First-principles data

orthorhombic B4NP2As (Pmm2), under 1 GPa pressure by DFT (LDA) → volume 14 Å³/atom
hexagonal NiCuTa (P63/mmc) by DFT (LDA) → volume 13 Å³/atom
tetragonal In2AuSc3 (P4/mmm) by N12 → volume 21 Å³/atom
ZnGa2HfS6 (C2/c) by r²SCAN+rVV10 → volume 20 Å³/atom
tetragonal PdMn2Zr3 (P4/mmm) by BLYP → volume 18 Å³/atom
tetragonal Cd3Zr2 (P4/nmm) by HSE12s → volume 22 Å³/atom
orthorhombic CoCeRbSe3 (Cmcm) by r²SCAN+rVV10 → volume 29 Å³/atom
triclinic C6H8N3O5Re (P-1) by DFT (LDA) → volume 9 Å³/atom; vs experimental value: volume 10.56 Å³/atom (292 K, diffraction)
monoclinic AlGaIrCa (C2/m) by DFT-r2SCAN → volume 20 Å³/atom
LaCu2InO4 (P-3m1), +3% biaxial strain in the (0001) plane by DFT-PBEsol → volume 16 Å³/atom
orthorhombic Rh6CoFe2 (Fmmm) by DFT-r2SCAN → volume 13 Å³/atom
monoclinic BiMnS2Br (C2/m) by DFT-HSE06 (remark: not the ground state) → volume 24 Å³/atom
tetragonal AlGa2As3 (I-4m2) by r²SCAN+rVV10 → volume 23 Å³/atom
orthorhombic PdTi3O (Cmcm) by DFT-r2SCAN → volume 14 Å³/atom
NbMoMn4 (F-43m) by DFT-r2SCAN → volume 14 Å³/atom
tetragonal YBa2TlF8 (I-4m2) by DFT-r2SCAN → volume 18 Å³/atom
tetragonal MnMg3Te4 (P-4m2) by DFT-r2SCAN → volume 33 Å³/atom
Ni8Pt (I4/mmm) by DFT-r2SCAN → volume 11 Å³/atom
cubic GeSe (P213) by DFT-r2SCAN → volume 25 Å³/atom; vs experimental value: GeSe (Pnma): volume 22.91 Å³/atom (diffraction)
hexagonal diamond Si, biaxial ε∥ = +1.5%, (10-10) plane by DFT-r2SCAN → volume 21 Å³/atom; vs experimental value: unstrained Si (Fd-3m): volume 20.02 Å³/atom (298 K, diffraction)
orthorhombic ordered Sr0.5Ca0.5PbO3 (Pmn21) by DFT-r2SCAN → volume 14 Å³/atom
orthorhombic NbAlBa4O8 (Cmmm) by DFT-r2SCAN → volume 15 Å³/atom
monoclinic SnHPO3 (Cc) by r²SCAN+rVV10 → volume 14 Å³/atom; vs experimental value: volume 14.62 Å³/atom (295 K, diffraction)
ScAlP (P4/nmm) by r²SCAN+rVV10 → volume 17 Å³/atom
Ag3Rh3Ir6Al4 (Cm), at 2 GPa by DFT-PBEsol → volume 14 Å³/atom
trigonal ordered GeS0.25Se1.5Te0.25 (P3m1) by rVV10 → volume 24 Å³/atom
Mn2AlB2 MAB phase (Cmmm), -2.4% biaxial strain in the (100) plane by DFT-PBEsol → volume 9 Å³/atom; vs experimental value: unstrained Mn2AlB2 (Cmmm): volume 9.35 Å³/atom (diffraction)
orthorhombic ZnRu6Si5 (Immm) by DFT-r2SCAN → volume 12 Å³/atom
monoclinic Al5PtNi2Co2 (P2/m) by DFT-PBEsol → volume 12 Å³/atom
tetragonal Zn2Rh5NiB2 (P4/mbm) by DFT-r2SCAN → volume 12 Å³/atom
hexagonal LuF3 (P63/mmc) by DFT-PBEsol → volume 11 Å³/atom
In2GaAlP4 (R3m), -1.6% biaxial strain in the (0001) plane by GFN1-xTB (tight binding) → volume 23 Å³/atom